Simulation summary

## strontium tin sulfide Sr3SnS (Pnma)
an optimally tuned hybrid with spin-orbit coupling results
calculated energy band gap: 1.17 eV

## ordered AlSiSb0.5P0.5 (Pc), 2 + 2 superlattice
HSE06 results
calculated energy band gap: 1.09 eV

## BaHgS2 (Pmc21), on the r2SCAN+rVV10 structure
r2SCAN+rVV10's gap plus its shift to 300 K, by r2SCAN's harmonic phonons, and in part a learned potential's expansion of a structure that it relaxed and DFT didn't results
calculated energy band gap: 1.12 eV

## CrNbO4 (chromium orthoniobate) (I-4m2)
HSE06 results
calculated energy band gap: 1.98 eV
measured: CrNbO4 (alloy, P42/mnm): band gap = 2.39 eV (UV-vis diffuse reflectance)

## cadmium mercury selenide Cd2HgSe3 (P-4m2)
PBEsol+D3(BJ) results
calculated energy band gap: 0.00 eV

## double perovskite Ba2MgWO6 (Fm-3m)
HSE06 results
calculated energy band gap: 4.37 eV

## HfGeVO6 (P42nm)
HSE06 results
calculated energy band gap: 3.18 eV

## In2Ga5P6Sb (R3m), +2.25% biaxial strain in the (0001) plane
evGW0@r2SCAN results
calculated energy band gap: 0.87 eV

## K4Sn4As2SbP (Cm)
LAK results
calculated energy band gap: 0.89 eV

## Sr2SbSnP (P21/m), on the lattice of Sr2SbSnAs
GW (G0W0@r2SCAN) results
calculated energy band gap: 0.96 eV

## ordered GaAs0.4Sb0.6 (I-4m2), +1.6% uniaxial strain along [110]
GW (G0W0@r2SCAN) results
calculated energy band gap: 0.86 eV

## SrPd2Bi2 (C2/m)
HSE06 results
calculated energy band gap: 0.00 eV
measured: SrPd2Bi2 (CaBe2Ge2 type, P4/nmm): band gap = 0 eV (a metal, no gap)

## ordered CaHf0.5Ti0.5O3 (I4/m), at 3 GPa
evGW0@PBEsol results
calculated energy band gap: 5.40 eV

## Ni4Y3B4N3 (I4/mmm)
r2SCAN results
calculated energy band gap: 0.00 eV

## Sb2S2Te, nanosheet
PBEsol results
calculated energy band gap: 1.03 eV

## intermetallic Nb2VMo (Fm-3m)
GW (G0W0@PBEsol) results
calculated energy band gap: 0.00 eV

## magnesium bismuth nitride Mg2BiN (R-3m)
LDA results
calculated energy band gap: 0.00 eV

## intermetallic Ca4Mg (I4/m), (110)-oriented surface, 6.8 Å film
rev-vdW-DF2 results
calculated energy band gap: 0.00 eV

## yttrium ruthenium arsenide YRu4As12 (Im-3)
r2SCAN results
calculated energy band gap: 0.00 eV

## ordered W0.5Mo0.5Rh (Pmm2)
r2SCAN results
calculated energy band gap: 0.00 eV

## C15H19ClN2OS (P-1)
r2SCAN+rVV10 results
calculated energy band gap: 2.75 eV

## C11H10Br2O3 (P21)
HSE06 results
calculated energy band gap: 3.25 eV

## Cu2Si2AsP3 (C2)
HSE06 results
calculated energy band gap: 0.00 eV

## Cd4Mg2Se3STe2 (P1)
HSE06 results
calculated energy band gap: 2.00 eV